## PtCd4 [Im-3m]
r2SCAN meta-GGA results
average Pt Bader charge: -1.04 e
average Cd Bader charge: 0.26 e

## ScNi7 [Fm-3m]
r2SCAN meta-GGA results
electric field gradient V_zz at Sc: 0.00 ×10²¹ V/m²

## NiRhSn2 [P-3m1]
r2SCAN meta-GGA results
interband contribution to ε_2 at 3 eV: 8.7
interband contribution to ε_2 at 5 eV: 8.9

## SrZr(PO4)2 [P-1], Sr_i
r2SCAN with HSE06 band edges results
remark: further charges may be stable
E(2+/+) - E_VBM: 4.88 eV
E_CBM - E(2+/+): 1.22 eV

## Rh2PdSi2 [P4/mbm]
SevenNet-0 (machine-learned potential) results
remark: without LO-TO splitting
highest Γ-point phonon frequency: 360 cm-1

## Cs2AgBiBr6 [Fm-3m]
HSEsol results
rigidity modulus μ of the isotropic aggregate: 9.55 GPa
E_iso: 25.5 GPa
isotropic Poisson's ratio: 0.336
elastic constant C11: 44.5 GPa
elastic constant C12: 16.8 GPa
elastic constant C13: 16.8 GPa
observed: Young's modulus = 22.6 GPa, C11 = 40.2 GPa (single crystal, 293 K, Brillouin light scattering), C12 = 17.6 GPa (by inelastic x-ray scattering, on a single crystal)

## quartz (SiO2) [P3221], Na_Si, doped with 5.56% sodium
r2SCAN meta-GGA results
remark: doubtful: the cell's symmetry or starting geometry may have kept it from a lower structure
total spin magnetic moment of the cell: 3 μ_B
maximum spin magnetic moment on a single atom: 0.595 μ_B

## Sc2Mg3Zr [P4/mmm]
r2SCAN meta-GGA results
3d orbital population per Sc atom (occupied states): 2.0
band center ε_3d − E_F of occupied Sc states: -0.91 eV
4d orbital population per Zr atom (occupied states): 3.6
band center ε_4d − E_F of occupied Zr states: -1.11 eV

## Tl2RhCl2Br4 [C2/m]
r2SCAN meta-GGA results
E_form: -0.87 eV per atom

## Cs2KI3 [P-3m1]
r2SCAN+rVV10 results
shear elastic modulus: 5.3 GPa
Young's modulus of elasticity: 13.8 GPa
Poisson's ratio: 0.31
crystallographic density D_x: 3.67 g/cm3
bulk modulus B: 11.9 GPa
elastic anisotropy index Aᵁ: 5.4

## melt-quenched amorphous 65ZnO-25GeO2-10WO3 (mol%)
r2SCAN+rVV10 results
remark: a learned potential made the glass
isochoric specific heat capacity from harmonic phonons at 500 K: 0.532 J/g·K
isochoric specific heat capacity from harmonic phonons at 600 K: 0.550 J/g·K

## diamond-cubic Ge [Fd-3m]
DD-RSH-CAM with spin-orbit coupling results
theoretical band gap E_g: 0.59 eV

## Rb2ZnSe2 [Ibam]
r2SCAN+rVV10 results
E_form: -1.22 eV per atom

## Y3RuAg [C2/m]
r2SCAN meta-GGA results
mean imaginary dielectric constant ε₂ due to interband transitions at wavelengths of 800 to 2500 nm: 37

## ordered BaIn2Sn1.5Ge0.5 [P-4m2]
r2SCAN meta-GGA results
E_form: -0.42 eV per atom

## ordered Mg0.2Cd0.4Zn0.4S [Imm2]
HISS results
theoretical E_g (direct): 3.333 eV

## C8H22Al2F2N2O8P2 [P-1]
r2SCAN+rVV10 results
average QTAIM atomic volume of F: 18.1 Å^3

## Ba2Zn3In [Fmmm]
r2SCAN meta-GGA results
CIELAB lightness L*: 74
a* (CIELAB colour): 11
color parameter b*: 15
colour coordinate C* (CIELAB): 18

## HfZrCuIn [P4mm]
r2SCAN meta-GGA results
shear elastic modulus: 42.4 GPa
Young's modulus of elasticity: 113 GPa
Poisson's ratio: 0.34
crystallographic density D_x: 9.69 g/cm3
bulk modulus B: 115 GPa
elastic anisotropy index Aᵁ: 0.52

## BaSi(PO4)2 [C2/m], As_Si
r2SCAN with HSE06 band edges results
E(2-/3-) - E_VBM: 6.12 eV
E_CBM - E(2-/3-): 1.28 eV

## ZnTiN2 [Pna21], (100) surface, ending in ZnTiN2 over ZnTiN2
r2SCAN meta-GGA results
displacement of surface nitrogen atoms away from the middle of the slab: -0.06 Å
displacement of surface titanium atoms away from the middle of the slab: -0.03 Å
displacement of surface zinc atoms away from the middle of the slab: -0.39 Å

## FeCo4 [C2/m]
r2SCAN meta-GGA results
Fe atomic magnetic moment μ(Fe): 2.92 μ_B

## Ba2Ag2ZnO2Se2 [I4/mmm]
r2SCAN+D3(BJ) results
lowest q = 0 optical phonon frequency ν_opt (minus sign if imaginary): 52.60 cm-1

## Cs3GaSe3 [P21/c]
r2SCAN+rVV10 shifted to the HSE06 gap results
n(0): 2.06
high-frequency dielectric constant: 4.23
n(589 nm): 2.15
double refraction at long wavelengths: 0.045
589 nm birefringence: 0.055
reciprocal dispersive power: 15

## Sc2Pt [P-62m]
r2SCAN meta-GGA results
CIELAB lightness L*: 68
a* (CIELAB colour): 5
color parameter b*: 1
colour coordinate C* (CIELAB): 5

## Na3Cu3P2 [R-3m]
r2SCAN meta-GGA results
average QTAIM atomic volume of Na: 9.8 Å^3
average QTAIM atomic volume of Cu: 17.6 Å^3
average QTAIM atomic volume of P: 32.0 Å^3

## HfCuAl [Imma]
r2SCAN meta-GGA results
Hf 5d PDOS at E_F (states/eV/Hf atom): 0.96
Cu 3d PDOS at E_F (states/eV/Cu atom): 0.15
Al 3p PDOS at E_F (states/eV/Al atom): 0.29

## IrRuRh3Pt2 [Cm]
HSE06 hybrid DFT results
E_form: 0.00 eV per atom

## PrFeGe3 [I4mm]
r2SCAN meta-GGA results
local magnetic moment on Pr excluding 4f moments: -0.08 μ_B
local magnetic moment on Fe excluding 4f moments: 1.55 μ_B

## ThRh3(110)/cubic C(110) junction
r2SCAN+rVV10 results
shortest film–substrate distance: 2.06 Å

## CaLa3Mg5 [P63/mmc]
r2SCAN meta-GGA results
remark: the magnetic order is undecided
magnetic moment: 0.15 μB/atom

## LiMn2O4 [C2/m]
r2SCAN+U results
elastic stiffness constant C46: 21.1 GPa